With r2SCAN, we obtain for Sc₂GeO₅ (C2/c, monoclinic) a vibrational entropy S_vib at T = 50 K of 4.8 J/(mol K), a vibrational entropy S_vib at T = 100 K of 24.8 J/(mol K), a vibrational entropy S_vib at T = 200 K of 80.8 J/(mol K), a vibrational entropy S_vib at T = 298 K of 132.8 J/(mol K), a vibrational entropy S_vib at T = 600 K of 248.8 J/(mol K) and a vibrational entropy S_vib at T = 1000 K of 345.6 J/(mol K).

Calculations on C49 TiSi2 (Cmcm) with r²SCAN with the coupling to phonons yield a linear specific heat coefficient γ_el (r2SCAN, incl. any SOC correction) of 2.15 mJ/(mol K²). Experimentally, TiSi2 (Fddd) has a Sommerfeld coefficient of 3.36 mJ/(mol K²) (from 1.6 to 22 K, from the heat capacity, on a single crystal).

With r2SCAN, we obtain for Fe₁₄GaAl (Cmmm, orthorhombic) an E_above_hull of 23 meV atom⁻¹, an E_coh of 4.55 eV/atom, a DOS at the Fermi level of 0.54 per eV per atom, an unenhanced Sommerfeld coefficient γ of 20.5 mJ/(mol K²) and a density of 7.64 g/cm3.

Calculations on Zr₃Rh₂PtAl₃ (P6̄2m, hexagonal) with r2SCAN yield an E_above_hull of 7 meV atom⁻¹, an E_coh of 5.92 eV/atom, a DOS at the Fermi level of 0.47 per eV per atom, an unenhanced Sommerfeld coefficient γ of 9.90 mJ/(mol K²), a density of 8.02 g/cm3 and a formation enthalpy with spin-orbit coupling of -0.985 eV/atom.

Calculations on Zr3Sn (Pmmn) with r2SCAN yield an E_above_hull of 46 meV atom⁻¹, an E_coh of 5.46 eV/atom, a DOS at the Fermi level of 0.76 per eV per atom, an unenhanced Sommerfeld coefficient γ of 7.12 mJ/(mol K²), a density of 7.26 g/cm3 and a formation enthalpy with spin-orbit coupling of -0.377 eV/atom.

With r²SCAN+rVV10, we obtain for Tl4CrSe4 (C2/m) an E_above_hull of 47 meV atom⁻¹, an E_coh of 3.16 eV/atom, a DOS at the Fermi level of 0.30 per eV per atom, an unenhanced Sommerfeld coefficient γ of 6.39 mJ/(mol K²), a density of 8.37 g/cm3 and a formation enthalpy with spin-orbit coupling of -0.458 eV/atom.

Calculations on Sb₈Te₃ (R3̄m, rhombohedral) with r²SCAN+rVV10 yield an E_above_hull of 4 meV atom⁻¹, an E_coh of 2.77 eV/atom, a DOS at the Fermi level of 0.06 per eV per atom, an unenhanced Sommerfeld coefficient γ of 1.4 mJ/(mol K²), a density of 6.48 g/cm3 and a formation enthalpy with spin-orbit coupling of -0.052 eV/atom.

Calculations on FeTi₂Si₂ (Immm, orthorhombic) with PBEsol+DMFT yield an electronic specific-heat coefficient γ of 10.605 mJ/(mol K²).

Calculations on Mg2TeS (I-42d) with r²SCAN+rVV10 yield a vibrational entropy S_vib at T = 50 K of 16.4 J/(mol K), a vibrational entropy S_vib at T = 100 K of 43.6 J/(mol K), a vibrational entropy S_vib at T = 200 K of 90.8 J/(mol K), a vibrational entropy S_vib at T = 298 K of 125.6 J/(mol K), a vibrational entropy S_vib at T = 600 K of 191.6 J/(mol K) and a vibrational entropy S_vib at T = 1000 K of 242.0 J/(mol K).

With r²SCAN, quasi-harmonic to first order, at constant pressure, with the electrons' part, if any, we obtain for CaHfN₂ (R3̄m, rhombohedral) a C_p(300 K) from r2SCAN of 80.4 J/(mol K).

Calculations on Ti₂NbC₂ (C2/c, monoclinic) with r2SCAN yield an E_above_hull of 62 meV atom⁻¹, an E_coh of 6.98 eV/atom, a DOS at the Fermi level of 0.45 per eV per atom, an unenhanced Sommerfeld coefficient γ of 5.25 mJ/(mol K²) and a density of 5.63 g/cm3.

With r2SCAN, we obtain for Mg₃Pd₃Au₂ (Pmmm, orthorhombic) an E_above_hull of 11 meV atom⁻¹, an E_coh of 3.65 eV/atom, a DOS at the Fermi level of 0.22 per eV per atom, an unenhanced Sommerfeld coefficient γ of 4.08 mJ/(mol K²), a density of 10.11 g/cm3 and a formation enthalpy with spin-orbit coupling of -0.622 eV/atom.

With r2SCAN, we obtain for ThCo₂GeC (Cmcm, orthorhombic) an E_above_hull of 40 meV atom⁻¹, an E_coh of 5.75 eV/atom, a DOS at the Fermi level of 0.54 per eV per atom, an unenhanced Sommerfeld coefficient γ of 6.35 mJ/(mol K²), a density of 9.86 g/cm3 and a formation enthalpy with spin-orbit coupling of -0.377 eV/atom.

Calculations on γ′-V₂O₅ with r2SCAN yield an isochoric heat capacity C_V at T = 50 K of 21.7 J/(mol K), an isochoric heat capacity C_V at T = 100 K of 53.9 J/(mol K), an isochoric heat capacity C_V at T = 200 K of 100.1 J/(mol K), an isochoric heat capacity C_V at T = 298 K of 125.3 J/(mol K), an isochoric heat capacity C_V at T = 600 K of 156.8 J/(mol K) and an isochoric heat capacity C_V at T = 1000 K of 167.3 J/(mol K). Experiment gives V2O5 (Pmmn) a heat capacity of 127.6 J/(mol K) (powder, 298 K, drop calorimetry).

With r2SCAN, we obtain for Y6C2NSe3 (C2/m) an E_above_hull of 7 meV atom⁻¹, an E_coh of 5.97 eV/atom, a DOS at the Fermi level of 0.19 per eV per atom, an unenhanced Sommerfeld coefficient γ of 5.4 mJ/(mol K²) and a density of 5.68 g/cm3.

With PBEsol+DMFT, we obtain for TiVGe (P4/nmm) an electronic specific-heat coefficient γ of 5.718 mJ/(mol K²).